DFT results

We ran r²SCAN+rVV10 on CH4EuNaO7P2 (P21/c) and found that its saturation magnetic polarisation Js is 0.42 T.
When C7H7N3O2S (P-1) is calculated with r²SCAN+rVV10, the average Bader charge of C is 0.22 e, the average Bader charge of H is 0.27 e, the average Bader charge of O is -0.52 e, the average Bader charge of N is -0.77 e and the average Bader charge of S is -0.09 e.
When C6H3B3F9K3 (P-1) is calculated with HSE06 hybrid DFT, the computed minimum direct band gap is 5.78 eV and the computed E_gap with SO coupling is 5.77 eV.
We ran r2SCAN meta-GGA on Ag2 Ca5 Pd2 (Cmce) and found that its imaginary dielectric function ε2 (interband only) at 0.5 eV is 60, its imaginary dielectric function ε2 (interband only) at 0.75 eV is 50, its imaginary dielectric function ε2 (interband only) at 1 eV is 35, its imaginary dielectric function ε2 (interband only) at 1.25 eV is 21, its imaginary dielectric function ε2 (interband only) at 1.5 eV is 14 and its imaginary dielectric function ε2 (interband only) at 2 eV is 10.
We ran HSE06 hybrid DFT on Na2LiTlI4 (Cmmm) (+0.5% biaxial strain in the (010) plane) and found that its computed E_gap is 3.58 eV.
When the point defect V(Pt)^× (next to 4 Co and 8 Cu) in Co3 Cu3 Pt2 (Pmmm) (32-atom cell) is calculated with GGA-PBEsol, the average DOS within approximately ±0.4 eV of the Fermi level is 1.150 states/eV per atom, the electron spin polarization in an energy window around EF is -68.14 %, the net magnetic moment of the simulation cell (spin only) is 23.99 μB and the maximum atom-resolved spin moment is 1.829 μB.
We ran r2SCAN meta-GGA on Al10 Hf1 Ru2 (Cmcm) and found that its Hf 5d partial density of states at the Fermi level per eV per Hf atom is 0.62, its Ru 4d partial density of states at the Fermi level per eV per Ru atom is 0.19 and its Al 3p partial density of states at the Fermi level per eV per Al atom is 0.10.
We ran MS-B86bl on Al1 Ca2 Pd3 (R-3m) and found that its mean atomic volume is 19.1 Å³/atom.
When YbMn2Sb2 (P-3m1) is calculated with r²SCAN+rVV10, the elastic stiffness C11 is 93.5 GPa, the elastic stiffness C12 is 33.7 GPa, the elastic stiffness C13 is 30.7 GPa, the elastic stiffness C33 is 83.7 GPa, the elastic stiffness C44 is 32.6 GPa and the elastic stiffness C14 is 10.3 GPa.
We ran GGA-PBEsol on wulfenite (PbMoO4) (I41/a) (at 12 GPa) (remark: without LO-TO splitting) and found that its highest optical phonon frequency at Γ is 880 1/cm. In experiments on PbMoO4 (tetragonal wulfenite, I41/a) at ambient pressure, the highest zone-centre phonon is 876 cm⁻¹ (powder, Raman spectroscopy).
When C4 Ta1 V2 W1 (C2/m) is calculated with r2SCAN meta-GGA, the mean atomic volume is 9.9 Å³/atom.
When the (110) surface of ScAgF4 (P21/c) (9.7 Å film) is calculated with HISS, the conduction band minimum below the vacuum level is 3.39 eV.
We ran r²SCAN+rVV10 on MoSe2 monolayer supported on NiSi2(111) and found that its unrelaxed work of adhesion is 0.379 J/m^2, its interfacial spacing is 3.10 Å, its contact work function is 4.66 eV and its sheet-induced vacuum level shift is -0.133 eV.
We ran GGA-PBEsol on thortveitite-type In2Ge2O7 and found that its enthalpy of formation is -1.68 eV per atom.
We ran r2SCAN meta-GGA on Co1 N1 Sr1 (104) (P42/mmc) and found that its VBM depth below vacuum is 2.42 eV.
When amorphous N54Si46 at 2.964 g/cm³ is calculated with r²SCAN with HSE06's shift (remark: a learned potential made the glass; this method failed a lab check: refractive index), the real part of the refractive index at 633 nm is 2.218.
We ran r2SCAN meta-GGA on V5Mn2Zn3 (Pmma) (no spin) and found that its enthalpy of formation is -0.05 eV per atom.
When Hf1 P2 (P6/mmm) is calculated with PET-OMAD-S (machine-learned potential), the mean atomic volume is 15.6 Å³/atom.
We ran r²SCAN + SOC on holes in Ga2TeS4 (I4/m) and found that its S (900 K, doping 1e+18 cm⁻³) is 726 μV/K, its S (900 K, doping 1e+19 cm⁻³) is 528 μV/K, its S (900 K, doping 1e+20 cm⁻³) is 333 μV/K and its S (900 K, doping 1e+21 cm⁻³) is 153 μV/K.
When the point defect O(Cl) in Al3 Cl12 Dy1 (P3112) (site 6c at 0.28 0.13 0.38) is calculated with r²SCAN+rVV10 with HSE06 band edges (remark: 4f levels left out), the (0/+) thermodynamic transition level above the valence band edge is 0.47 eV, the (0/+) thermodynamic transition level below the conduction band edge is 5.23 eV, the (-/0) thermodynamic transition level above the valence band edge is 1.24 eV and the (-/0) thermodynamic transition level below the conduction band edge is 4.47 eV.
When a Cl(Te)-In(Cd) pair in zinc-blende CdTe is calculated with HSE06 hybrid DFT, the (0/2+) thermodynamic transition level above the valence band edge is 0.99 eV and the (0/2+) thermodynamic transition level below the conduction band edge is 0.53 eV.
We ran r2SCAN meta-GGA on Mg1 Zn3 (P63/mmc) and found that its electronic DOS at the Fermi energy is 0.23 per eV per atom.
When a self-trapped electron in Lu3AlO6 (Cmc21) is calculated with r2SCAN meta-GGA, the self-trapping energy is 0.30 eV, the energy level below the conduction band minimum is 1.81 eV, the structural distortion energy ΔE_dist is 1.51 eV and the barrier height for site-to-site hopping is 0.30 eV.
We ran r2SCAN meta-GGA on La1 N1 Rh2 Si2 (I4/mmm) (+1.5% biaxial strain in the (100) plane) and found that its lowest zone-centre optic mode frequency (negative when imaginary) is 103.2 1/cm.